Calculated properties

BN (boron nitride) (F4̄3m, #216), -1% (110) biaxial strain by DFT-PBEsol => average volume per atom 5.8 Å³ per atom; vs experimental value: unstrained BN (F-43m): volume 5.91 Å³/atom (diffraction)
AgBi₂NaS₄ (P2/m, #10) by DFT-r2SCAN => ΔE_f -0.59 eV atom⁻¹